Crystal; Space group; System; Method; Atomic volume [Å^3/atom]; measured
Pb2Nb2O3(SeO3)4; C2/c; -; DFT (PBEsol); 15.6; volume 15.45 Å³/atom (293 K, diffraction)
Co₃Pd₂; P3̄m1, no. 164; -; EAM (force field); 12.8; -
A15 GeV₃; Pm3̄n, no. 223; -; DFT (r2SCAN); 13.3; volume 13.55 Å³/atom (diffraction)
LuO₃Sc; R3̄, no. 148; -; DFT (r2SCAN); 12.6; -
Au₆Nb₂Ta; R3̄m, no. 166; at 8 gigapascals; r²SCAN+SOC; 16.5; -
MnMoNbTa; Imm2, no. 44; -; r²SCAN+rVV10; 15.3; -
CoCu₃Sc₄; P4/mmm, no. 123; -; DFT (r2SCAN); 16.6; -
S₃Tm₂; Ia3̄, no. 206; -; DFT (PBE); 24.7; volume 24.35 Å³/atom (diffraction)
LiNbO3-type MnO₃Ti; -; at 5 gigapascals; PET-OMat-S (machine-learned potential); 10.8; MnO3Ti (R-3) at ambient pressure: volume 10.89 Å³/atom (diffraction)
Fe₂PdV; P4/mmm, no. 123; -; DFT (r2SCAN); 13.1; -
ScCo2As2; P4/nmm; -; DFT (r2SCAN); 14.6; -
Al₂GaN₃; Imm2, no. 44; at 6 gigapascals; DFT (PBEsol); 10.5; -
Mo₂SeTe₃; Pm, no. 6; +3% strain applied along the [100] axis; HSE06+D3(BJ); 22.4; -
Ca₂O₆VW; P2₁/c, no. 14; -; r²SCAN+U; 11.6; -
Ag₃Al₄GaSr₂; P4̄m2, no. 115; -; DFT (r2SCAN); 21.8; -
MoCoP2; P63/mmc; -; DFT (PBEsol); 12.8; -
AlCaGe₂; P3̄m1, no. 164; -; DFT (r2SCAN); 22.0; -
AlGaGeO₅; Pnnm, no. 58; -; DFT (r2SCAN); 11.8; -
SrZnP14; Pnma; -; DFT (r2SCAN); 20.9; -
Fe₄GeHfZn₂; P4/mmm, no. 123; -; DFT (r2SCAN); 13.5; -
BiSb; R3m, no. 160; -; hybrid DFT (HSE06); 33.7; -
CaO₄Ru; Pbcn, no. 60; -; DFT (r2SCAN); 13.2; -
Cl₆NaNiTl; P3̄1c, no. 163; -; r²SCAN+U+rVV10; 23.8; -
Cu₂HfSc; Fm3̄m, no. 225; -; DFT (r2SCAN); 16.8; -
LiAgGa2Te4; I-4; -; hybrid DFT (HSE06); 30.4; -
SrMg3Pd2; P6/mmm; -; DFT (r2SCAN); 22.0; -
Ir₂Ta₃Zr₃; Pmm2, no. 25; -; hybrid DFT (HSE06); 18.1; -
Cl₃ITh; C2/m, no. 12; -; r²SCAN+rVV10; 30.6; -
Ag₂F₆Zn; P2₁/c, no. 14; -; DFT (r2SCAN); 14.5; -
CdHgSe₄Zn₂; R3m, no. 160; -; SevenNet-0 (machine-learned potential); 26.9; -
AsGa₂P; P4̄m2, no. 115; superlattice period 3 + 3; DFT (PBEsol); 21.3; -
BaSeSr₃Te₃; Amm2, no. 38; -1% biaxial strain parallel to (010); DFT (r2SCAN); 36.9; -